Nb1 O4 Rh1 [I4<sub>1</sub>md] by r2SCAN -> E<sub>f</sub> -2.07 eV/atom
In3 S6 Y1 [P2<sub>1</sub>/m], calculated at 300 K by r2SCAN -> median group speed of heat-carrying modes in the direction of poorest heat conduction 1.5 km/s, τ<sub>median</sub> of heat carriers along the axis of smallest κ 13 ps
C9H9Br3 [P-1] by r²SCAN+rVV10 -> E<sub>f</sub> -0.05 eV/atom
TaSi2 [Fddd], +6.75% shear strain between [100] and [001] by HSE06 -> lowest zone-center optical phonon frequency (negative if imaginary) 146.1 cm⁻¹
Ga2 Se2 Te2 Zn1 [P1] by r²SCAN+rVV10 and r²SCAN -> highest longitudinal piezoelectric constant e 0.11 C m⁻², maximum longitudinal piezoelectric coefficient d<sub>33</sub>* 2.0 pC/N, highest piezoelectric d constant for shear deformation 3.2 pC/N, magnitude of the hydrostatic piezoelectric strain constant 0.5 pC/N, maximum longitudinal g coefficient 21.2 mV m/N, max. coupling kt² 0.2 %
S1 Sc2 Te1 [R3m], (01-12)-oriented surface, top layer Sc, then S, Sc and Te by r2SCAN -> electron work function 2.67 eV
Ir(111) coating on ScPO<sub>4</sub>(100) by r²SCAN+rVV10 (remark: this method failed a lab check: a work of adhesion's change between two substrates) -> W<sub>sep</sub> 0.68 J/m2, W<sub>adh</sub> (upper limit 2 × metal surface energy) 0.68 J/m2, equilibrium contact angle 140 degrees
La2Pd3Al9 [C2/c] by r2SCAN -> n(La 5d) per atom summed over filled states 2.7, band center ε_5d − E<sub>F</sub> of occupied La states -2.84 eV, n(La 4f) per atom summed over filled states 0.1, band center ε_4f − E<sub>F</sub> of occupied La states -2.40 eV, n(Pd 4d) per atom summed over filled states 9.2, band center ε_4d − E<sub>F</sub> of occupied Pd states -4.64 eV
In1 S1 Sb1 Sn1 [R3m], Hg<sub>In</sub>, site fraction 1/8 by r2SCAN (remark: doubtful) -> substitutional energy 1.00 eV
Al1 Au3 Ba4 [Pmm2] by r2SCAN -> width of the hyperbolic region 0.00 eV, ⟨ε<sub>2</sub>^inter⟩ (800–2500 nm) 26
Np1 O5 Se1 [P2<sub>1</sub>/m] by r²SCAN+rVV10 (remark: One compound that might be among its lowest competing phases, Np3O4(SeO3)3 (from the Materials Project, space group Pbca, with 152 atoms in its primitive cell), went uncalculated, so the energy above the hull may be too low) -> E<sub>hull</sub> 0.0 meV per atom
S2 Sb1 Sc1 [C2/c] by OFR2 -> N(E) within ~0.2 eV of E<sub>F</sub> 0.154 states/eV per atom
Au6Zn [R-3m] by r2SCAN -> imaginary part of the dielectric constant due to interband transitions at 3 eV 5.9, imaginary part of the dielectric constant due to interband transitions at 5 eV 4.6
MgCdY6Al4 [P4/mmm] by MACE-MPA-0 (machine-learned potential) -> V/N 24.8 Å³ per atom
Al4 Ba1 Bi2 O12 [I4/m], calculated at 600 K by r2SCAN -> a-axis phonon thermal conductivity κ<sub>ph</sub> 2.3 W/m-K, κ<sub>L</sub> along b 2.3 W/m-K, lattice part of the thermal conductivity along c 3.1 W/m-K
Hf3RhIr2 [P4/mmm] by r2SCAN -> worst-axis ρ<sub>0λ</sub> 16.3 ×10⁻¹⁶ Ω m²
Au1 Cu5 Zn4 [P4/mmm] by r2SCAN -> worst-axis ρ<sub>0λ</sub> 10.2 ×10⁻¹⁶ Ω m²
B6 Ba7 Hf1 O18 [R-3] by r²SCAN+SOC -> hole-band spin splitting 0.00 meV, α (VB spin splitting) 0.00 eV Å, CB spin splitting 0.00 meV, coefficient α of the linear-in-k spin splitting in the conduction band 0.00 eV Å
Ge2 Hf1 Ir2 Li2 Ti1 [P-4m2] by r2SCAN -> E<sub>hull</sub> 4 meV per atom, crystal binding energy relative to isolated atoms 5.33 eV/atom, crystallographic density D<sub>x</sub> 11.09 g/cm^3, spin-orbit-corrected formation energy per atom -0.799 eV/atom
glassy Ta–Nb–La–O (18 at.% Ta, 6.9 at.% Nb, 5.1 at.% La and 70 at.% O) by r²SCAN+rVV10 (remark: a learned potential made the glass) -> high-frequency dielectric constant 4.22, static dielectric constant 21.3
Ag4 Ba1 Zn2 [I4/mmm] by r2SCAN (remark: metallic, and in good metals electrons carry most of the heat) -> B/G ratio 3.56, speed of longitudinal sound waves 3.30 km/s, transverse sound velocity 1.49 km/s, average acoustic velocity 1.68 km/s, Debye temperature 184 K, minimum lattice thermal conductivity κ<sub>min</sub> 0.47 W/m-K
TiTa2NbC2 [Pm] by PBEsol -> lowest zone-center optical phonon frequency (negative if imaginary) 123.5 cm⁻¹
Be1 Se1 [P4<sub>2</sub>/mnm] by r2SCAN -> wavenumber of the highest-lying longitudinal polar phonon 610 cm⁻¹
Ir2HfAl [P4/mmm] by r2SCAN -> orbital-resolved DOS at E<sub>F</sub> for Ir 5d (eV⁻¹ per Ir atom) 0.18, orbital-resolved DOS at E<sub>F</sub> for Hf 5d (eV⁻¹ per Hf atom) 0.17, orbital-resolved DOS at E<sub>F</sub> for Al 3p (eV⁻¹ per Al atom) 0.097